Within MACE-MPA-0 (machine-learned potential), tetragonal AlAuBa2O4 in P4/mmm is found to have a bulk modulus of 93 GPa.

Within r2SCAN, monoclinic Zr6C3O2 in C2/m is found to have a bulk modulus of 192 GPa.

Within r2SCAN, rhombohedral SnPd2IrSc4 in R-3m is found to have a bulk modulus of 117 GPa.

triclinic ZrBiO4 in P-1 was studied in r2SCAN, where its bulk modulus equals 116 GPa.

triclinic C16H18Cu3N2O18P4 in P-1 was studied in r2SCAN+rVV10, where its bulk modulus equals 30 GPa.

Within r2SCAN, tetragonal Pd3HfMg2 in P4/mmm is found to have a bulk modulus of 109 GPa.

monoclinic FeMnCeB6 in C2/m was studied in r2SCAN, where its bulk modulus equals 205 GPa.

cubic Cr2Hf in Fd-3m was studied in r2SCAN, where its bulk modulus equals 63 GPa.

Within r2SCAN, tetragonal SnIn3La12 in P4/mmm is found to have a bulk modulus of 37 GPa.

Within r2SCAN+rVV10, Y2RhBi in P21/m is found to have a bulk modulus of 78 GPa.

Within r2SCAN+rVV10, tetragonal WCu2Se4 in P-42m is found to have a bulk modulus of 27 GPa.

monoclinic Cu5S2Cl3 in Cm was studied in r2SCAN, where its bulk modulus equals 50 GPa.

orthorhombic ZnZr4O2 in Cmcm was studied in r2SCAN, where its bulk modulus equals 162 GPa.

Within r2SCAN, rhombohedral FeMn3S6 in R-3 is found to have a bulk modulus of 55 GPa.

tetragonal HgNi2Sc3 in P4/mmm was studied in SevenNet-l3i5 (machine-learned potential), where its bulk modulus equals 98 GPa.

Within BLYP, fcc Ir in Fm-3m is found to have a bulk modulus of 295 GPa. In the lab, it shows a bulk modulus of 341 GPa (fcc, powder, 300 K, XRD in diamond-anvil cell).

Within r2SCAN, orthorhombic Pt2Nb3Hf3 in Pmm2 (lattice fixed to that of Ta3Nb3Pt2) is found to have a bulk modulus of 236 GPa.

orthorhombic CoTiZr in Imma was studied in PBEsol, where its bulk modulus equals 152 GPa.

Within r2SCAN, ScHf5N6 in C2/m is found to have a bulk modulus of 271 GPa.

Within r2SCAN, hexagonal Ag2MgSr in P63/mmc is found to have a bulk modulus of 35 GPa.

monoclinic AlGaCu2Se2S2 in C2 was studied in r2SCAN, where its bulk modulus equals 78 GPa.

Within r2SCAN, orthorhombic Sc2LaSi4 in Immm is found to have a bulk modulus of 98 GPa.

Cu3In2Te2 in R-3m was studied in PBEsol, where its bulk modulus equals 39 GPa.

cubic Mn4MoTa in F-43m was studied in r2SCAN, where its bulk modulus equals 119 GPa.

Within r2SCAN, orthorhombic ordered V7W0.5Mo0.5 in Cmmm is found to have a bulk modulus of 165 GPa.

Within r2SCAN, orthorhombic ordered Ba0.25Ca0.75O in Cmmm is found to have a bulk modulus of 101 GPa.

Sc3AsTe2 in C2/c was studied in r2SCAN, where its bulk modulus equals 72 GPa.

TaPd5Pt6 in Immm was studied in r2SCAN, where its bulk modulus equals 234 GPa.

Within r2SCAN, tetragonal FeMn3 in P4/mmm is found to have a bulk modulus of 111 GPa.

Within PBEsol, hexagonal Al2FeZr6 in P-62m is found to have a bulk modulus of 111 GPa.

Within r2SCAN, tetragonal RuVNb6 in I4/mmm is found to have a bulk modulus of 186 GPa.

cubic GaIrTaLi in F-43m was studied in PBEsol, where its bulk modulus equals 195 GPa.